First-principles data

Formula; Symmetry; Case; Theory; Remark; Calculated band gap [eV]; lab value
FeGa2O6V; C2/c, #15; -; HSE; -; 1.26; -
Tl3PmDy2Se6; C2/m; -; r²SCAN+rVV10; 4f levels left out; 1.39; -
CsO2Sc; I-42d, #122; -; HSE; -; 5.23; -
Br6RbW; R-3m, #166; -; HSEsol; doubtful: a missing or small moment may come from starting with too little spin, or none; 0.00; -
Cs2UO4; I4/mmm; -; HSE; -; 3.65; -
Cl8Cu2OsTl; P-1, #2; -; r²SCAN+U+rVV10; -; 0.00; -
alpha-boron; R-3m, #166; +2.4% biaxial strain in the (0001) plane, other dimensions held; r²SCAN; -; 1.94; unstrained B (β, R-3m): band gap 1.5 eV (300 K)
La5AuSe4; Immm; -; HSE; -; 0.00; -
Ga24In7O48Sc; Cm, #8; -; B3LYP; -; 3.62; -
As2BaZn2; P-3m1, #164; -; HSE; -; 0.95; As2BaZn2 (tetragonal ThCr2Si2-type (beta), I4/mmm): band gap 0.23 eV (ceramic, four-probe dc conductivity)
Mg3Pd2Zn; P4/mmm, #123; -; r²SCAN; -; 0.00; -
TiSiO4 (titanium orthosilicate); Cmmm, #65; -; LDA (VWN); -; 0.96; -